We ran DFT-r2SCAN on Au2HfAl in Fm-3m and found that its mean atomic volume is 17.7 Å^3/atom.
We ran PET-OMat-S (machine-learned potential) on PdNi3GeSi in P3m1, No. 156 and found that its mean atomic volume is 12.3 Å^3/atom.
When Cs4U(SCN)8 in P4/n, No. 85 is calculated with r2SCAN+rVV10, the mean atomic volume is 26.3 Å^3/atom.
We ran rSCAN on Hf2Ti2O in P4/mmm, No. 123 and found that its mean atomic volume is 16.0 Å^3/atom.
We ran PET-MAD-S 1.6+D3(BJ) (machine-learned potential) on TeCl in C2/m, No. 12 and found that its mean atomic volume is 29.2 Å^3/atom.
We ran DFT-r2SCAN on Zr4Ti2C3S3 in C2/c, No. 15 and found that its mean atomic volume is 14.6 Å^3/atom.
When Ba2NpNbO6 in C2/m is calculated with r2SCAN+U, the mean atomic volume is 15.8 Å^3/atom.
When MnPt2Pd8 in C2/m, No. 12 (spins alternating (010) planes) is calculated with DFT-PBEsol, the mean atomic volume is 14.5 Å^3/atom.
When Sr2CdI6 in P-31m, No. 162 (at 1.5 GPa) is calculated with DFT (LDA), the mean atomic volume is 36.6 Å^3/atom.
We ran DFT-PBEsol on GaB4As4Sb in Imm2 and found that its mean atomic volume is 16.0 Å^3/atom.
We ran DFT-r2SCAN on Cs2IrF7 in C2/c and found that its mean atomic volume is 18.3 Å^3/atom.
When IrPtSn4 in P4/mmm, No. 123 is calculated with DFT-PBEsol, the mean atomic volume is 21.7 Å^3/atom.
We ran DFT-PBEsol on SrSiO3 in Pna2_1, No. 33 and found that its mean atomic volume is 16.9 Å^3/atom. In the lab, SrSiO3 (C2/c) shows a volume of 14.92 Å³/atom (293 K, diffraction).
We ran DFT-r2SCAN on TlSn2F5 in P3, No. 143 and found that its mean atomic volume is 19.7 Å^3/atom.
When BiSbTe3 in P2/m, No. 10 is calculated with PET-OMAD-S+D3(BJ) (machine-learned potential), the mean atomic volume is 30.6 Å^3/atom.
We ran DFT-r2SCAN on Ca2Al2Ge2Te in R-3m, No. 166 and found that its mean atomic volume is 24.7 Å^3/atom.